First-principles data

Within HSE06, the sodium selenide NaSe in P6$_3$/mmc, hexagonal is found to have a computed band gap E$_g$ of 1.50 eV.

Within r²SCAN+rVV10, C$_9$H$_3$F$_5$O$_2$ in P$\bar{1}$, triclinic is found to have a hole effective mass at 2° from the a axis of 1.6 m₀, an effective mass of holes at 12° to the ab-plane normal of 6.7 m₀ and a hole effective mass at 17° from the normal to the ac plane of 9.4 m₀.

Within r²SCAN with HSE06 band edges, an oxygen vacancy in Dion–Jacobson CsBa$_2$Ta$_3$O$_{10}$ (2h position, fractional coordinates 0.5, 0.5, 0.1, optimal growth conditions for forming this defect) (remark: further charges may be stable) is found to have a defect formation energy with E$_F$ halfway between the VBM and CBM of -2.98 eV.

Within r2SCAN, Sr$_8$Sb$_{10}$O$_{27}$ in R$\bar{3}$, rhombohedral is found to have a ΔH$_f$ of -1.96 eV atom⁻¹.

Within r2SCAN, Ba2Rh5B4 in Fmmm is found to have a real dielectric function ε$_1$(633 nm) of 3.7 and an imaginary dielectric function ε$_2$(633 nm) of 16.

Within r2SCAN, a (111)-oriented surface of Cu$_3$AsS$_4$ in P$\bar{4}$3m, cubic (top layer Cu$_3$As, then 4 S) is found to have a work function Φ of 4.30 eV.

Within r²SCAN+rVV10, Sr$_4$Sb$_2$N in I4/mmm, tetragonal is found to have an abs. cross section per particle volume (small sphere in water, 400–700 nm) of 3.3 μm²/μm³ and an abs. cross section per particle volume (small sphere in water, 700–1350 nm) of 13 μm²/μm³.

Within HSE06, Ca2MnHfO6 in P21/c is found to have a maximum absolute local magnetic moment on Mn (atomic-sphere integration) of 2.62 μB.

Within r²SCAN+rVV10, trigonal ZrSe$_2$ (0001) on rhombohedral MoS$_2$ (0001) is found to have a work of separation of 0.30 J m-2, a minimum distance across the interface d$_{min}$ of 3.42 angstrom and an interface dipole of 0.07 eV.

the yttrium indium sulfide YInS$_2$ in R$\bar{3}$m, rhombohedral was studied in SCAN+rVV10, where its CBM effective mass equals 1.09 m₀.

Within r²SCAN+U and HSE06, the barium manganese fluoride BaMn$_2$F$_6$ in P$\bar{3}$1m, trigonal is found to have a total (electronic + ionic) dielectric constant of 8.7.

Within r²SCAN+rVV10, fcc Cu (100) on fcc Co (100), lattice match 2 is found to have a work of separation of 4.41 J m-2, a minimum distance across the interface d$_{min}$ of 2.53 angstrom and a junction contact potential of 0.157 eV.

NaSiS2 in P2/m was studied in HSE06, where its computed minimum vertical gap between the valence and conduction bands equals 2.75 eV.

the Cr-Ni compound CrNi$_2$ in Cmcm, orthorhombic (keeping the WNi$_2$ lattice) was studied in PBEsol, where its lowest q = 0 optical phonon frequency ν$_{opt}$ (minus sign if imaginary) equals 107.7 cm⁻¹.

Within LDA, the chromium chloride CrCl$_2$ in Pnnm, orthorhombic is found to have a spin moment at the Cr site of 3.11 μB. In the lab, it shows an ordered moment of 3.86 μB (distorted rutile, for Cr).

Sm3SbO3 in C2/m was studied in r2SCAN, where its ε$_{inf}$ equals 8.19, its ε$_0$ − ε$_∞$ equals 17.2, its refractive index equals 2.86, its birefringence equals 0.739, its electronic zero-frequency reflectivity R(0) equals 0.232 and its electronic polarizability equals 23.5 Å³ per formula unit.

FePd9Cu2 in P4/mmm was studied in r2SCAN, where its cell volume per atom equals 14.2 A^3/atom.

the copper iron vanadium oxide CuFeV$_2$O$_7$ in C2, monoclinic was studied in r²SCAN + SOC, where its magnetocrystalline energy equals 0.051 meV per magnetic atom.

Within HSE06, the barium nickel plutonium oxide BaNiPuO$_6$ in P2$_1$/c, monoclinic is found to have a computed minimum vertical gap between the valence and conduction bands of 2.24 eV.

Sr2Pd4Ge3Si in P-4m2 was studied in r2SCAN, where its abs. cross section per particle volume (small sphere in water, 400–700 nm) equals 38 μm²/μm³ and its abs. cross section per particle volume (small sphere in water, 700–1350 nm) equals 3.8 μm²/μm³.

the Mn-Ni-Zn compound Mn$_3$Ni$_4$Zn in R$\bar{3}$m, rhombohedral was studied in r2SCAN, where its ρλ along the worst axis equals 11.6 ×10⁻¹⁶ Ω m² and its current spin polarization equals 87 %.

Within r2SCAN, the Mo-Pd compound MoPd in Pmma, orthorhombic is found to have a ρλ along the worst axis of 15.4 ×10⁻¹⁶ Ω m².

KCr(SeO$_4$)$_2$ in C2/m, monoclinic was studied in r2SCAN, where its absolute value of the nuclear quadrupole coupling constant of chromium equals 3.98 MHz, its highest nuclear quadrupole resonance frequency of chromium equals 2.16 MHz, its V$_{zz}$ at the Se nucleus equals -5.88 ×10²¹ V/m² and its η$_Q$(Se) equals 0.30.

Within r²SCAN+U, CuSO$_4$ in P$\bar{1}$, triclinic is found to have a largest spin magnetic moment in an atom-centered sphere of 0.75 μB. In experiments on CuSO4 (Pnma), the ordered moment is 1 μB (powder, for Cu, neutron diffraction).

Cs8TaMo3O16 in P-1 was studied in r²SCAN+U (remark: the magnetic order is undecided), where its magnetization M equals 0.04 μB/atom.

A (110)-oriented surface of BaMoSiO$_6$ in Fddd, orthorhombic was studied in r2SCAN (remark: may be polar), where its E$_{surf}$ equals 0.65 J m-2.

the Sr-Mg-Pt-Sn compound Sr$_2$MgPt$_3$Sn$_4$ in P$\bar{4}$m2, tetragonal was studied in r2SCAN, where its theoretical density equals 8.79 g/cm3.

Within r²SCAN + SOC, C18H16N14O2Zn in P-1 is found to have a r²SCAN bandgap including SOC of 3.28 eV.

Within r²SCAN with HSE06 band edges, Lu$_3$Si$_5$ on a Si (001) substrate, with interfacial Ag (remark: this method failed its lab check) is found to have a barrier height Φ$_{Bn}$ of 0.03 eV and a barrier height Φ$_{Bp}$ of 1.09 eV.

Ba$_2$InAsS$_5$ in Cmc2$_1$, orthorhombic was studied in r²SCAN+rVV10, where its spontaneous polarization equals 27.7 μC cm⁻², its ferroelectric switching barrier (upper bound) equals 87.1 meV per atom, its upper limit on the depth of the polar energy well equals 87.1 meV per atom, its upper bound on the ideal switching field equals 42.9 MV/cm and its E$_{nonpolar}$ − E$_{polar}$ equals 87.1 meV per atom.

Within PBEsol+DMFT at 600 K, KBa2RuNb2O9 in P-3m1 is found to have a spectral weight on magnetic ions normalised to the total at the poorer edge of the DMFT energy gap, assigned 0 if there is no gap or a broad band sets it of 0.00 %.

Within r2SCAN, Ti$_6$BSe$_2$ in P$\bar{6}$2m, hexagonal is found to have a shear modulus of 86.3 GPa, an elastic modulus of 218 GPa, a ν of 0.26, a theoretical density of 5.72 g/cm3, a hydrostatic bulk modulus of 152 GPa and a universal elastic anisotropy index of 0.14.